BaLaAuS3 (space group Cmcm) / r²SCAN+rVV10 / cell volume per atom 25.6 A^3/atom
ZrTaAs$_{2}$ (space group P$\bar{6}$m2) / r²SCAN+rVV10 / cell volume per atom 19.1 A^3/atom
SiO$_{2}$ (space group Pna2$_{1}$) / r²SCAN / cell volume per atom 14.7 A^3/atom [experiment: SiO2 (P3121): volume 12.58 Å³/atom (diffraction)]
BaScPd$_{2}$Ga$_{2}$ (space group P$\bar{3}$m1) / r²SCAN / cell volume per atom 22.2 A^3/atom